Calculated properties

MgRuF6 (R-3)
functional: r2SCAN
valence-band separation Ev1 − Ev2 within the VBM spin channel: 0.71 eV

Sr2Pd4P3 (I-4m2), Te substituting for P (4-fold site), 1 in 15
functional: WC
density of states within about 0.4 eV of the Fermi energy: 0.411 states/eV per atom

Ta2NbPd (P4/mmm)
functional: r2SCAN-L
density of states within about 0.2 eV of the Fermi energy: 0.957 states/eV per atom
mean Fermi speed: 3.646 10⁵ m/s

SnGeSe3 (P-31m)
functional: r2SCAN+rVV10
E_form: -0.3 eV per atom

La5C2Cl9 (P-1)
functional: HSE06
computed band gap: 2.4 eV

RbBiO2 (C2/c)
functional: r2SCAN
electric field gradient (EFG) Vzz at rubidium nuclei: -5.61 ×10²¹ V/m²
EFG asymmetry (Rb): 0.70
magnitude of the Rb quadrupole coupling constant: 18.1 MHz
highest pure quadrupole resonance frequency of rubidium: 9.75 MHz
electric field gradient (EFG) Vzz at bismuth nuclei: -64.6 ×10²¹ V/m²
EFG asymmetry (Bi): 0.89

LiSnTe2(13-1) surface (C2/c)
functional: r2SCAN+rVV10
workfunction: 4.9 eV

MoWB (P4/mbm), (1,1) superlattice
functional: HSE06
computed band gap: 0.0 eV

Na5CoF8 (Cmmm)
functional: r2SCAN+U
effective mass of electrons along the crystallographic a axis: 29 m_e
electron effective mass along b: 40 m_e

weberite Sr2Sb2O7, at a temperature of 600 K
functional: r2SCAN
100 × F_cubic/F_harmonic at classical thermal displacements: 20
four-phonon scattering as a percentage of all scattering of heat-carrying phonons: 22
Wigner coherence term as a percentage of total κL: 32

TiO2(101) (P4_2/mnm)/CoF2(101) heterostructure
functional: r2SCAN+rVV10 with HSE06 band edges
hole barrier from TiO2 into CoF2: -0.58 eV
electron barrier from CoF2 into TiO2: -2.17 eV

K3NaPd2F9 (P-3m1)
functional: r2SCAN
me* in the ab plane: 7.3 m_e
electron effective mass along the c axis: 7.7 m_e

K3TlF4 (Amm2)
functional: r2SCAN shifted to the HSE06 gap with spin–orbit coupling
lowest photon energy with direct absorption coefficient α_dir ≥ 1 μm⁻¹: 4.29 eV
computed absorption onset energy minus bandgap: 0.04 eV
lowest photon energy with direct absorption coefficient α_dir ≥ 10 μm⁻¹: 4.86 eV
absorption coefficient at 589 nm from direct transitions: 0.00 per μm
ideal solar cell efficiency for a 0.5 μm thick absorber with direct absorption only: 0.0 %

WAl4 (Cm)
functional: vdW-DF-cx
total magnetic moment per atom: 0.0 μ_B/atom

Ti3SIBr6 (P3m1)
functional: r2SCAN+U+rVV10
mh* (ab plane): 4.7 m_e
hole mass parallel to the c-axis: 4.3 m_e

Ba (Im-3m)
functional: LAK
average volume per atom: 69 Å^3/atom
experiment: volume 62.50 Å³/atom (5 K, diffraction)

YTaSb (P4/nmm)
functional: HSE06
remark: without LO-TO splitting
highest phonon wavenumber at q = 0 (without LO–TO splitting): 203 cm⁻¹

Zn2TiO4 (P4322), N on O's site, site 8d at 0.02 0.26 0.25, in the growth that favours it most
functional: r2SCAN with HSE06 band edges
defect formation energy E^f for a mid-gap Fermi level: 2.09 eV

Cu23O12 (P222), (001) surface
functional: r2SCAN+U+rVV10
workfunction: 5.5 eV

MgScCu2, (10-10) thin film, ~11 Å thick, indexed on the ordered crystal's axes, outermost Cu replaced by Au
functional: HISS+SOC
computed band gap: 0.0 eV

dolomite-type MnSn(BO3)2, at a temperature of 600 K
functional: r2SCAN+U
cutoff frequency for 50% of the phonon heat transport: 87 cm⁻¹
cutoff frequency for 90% of the phonon heat transport: 219 cm⁻¹

NbSeS (Pm)
functional: HSE06+D3(BJ)
average volume per atom: 19 Å^3/atom

AlAsS4 (I222)
functional: r2SCAN and r2SCAN+rVV10
high-frequency dielectric constant ε∞: 4.28
ionic dielectric constant: 1.29
index of refraction: 2.07
birefringence Δn: 0.358
reflectivity below the band gap: 0.121
electronic polarizability: 19.1 Å³ per formula unit

Ca2Ni3RuP4 (P-4m2)
functional: r2SCAN
electric field gradient (EFG) Vzz at calcium nuclei: -0.29 ×10²¹ V/m²
EFG asymmetry (Ca): 0.43
magnitude of the Ca quadrupole coupling constant: 0.286 MHz
highest pure quadrupole resonance frequency of calcium: 0.060 MHz
electric field gradient (EFG) Vzz at ruthenium nuclei: -3.41 ×10²¹ V/m²
EFG asymmetry (Ru): 0.00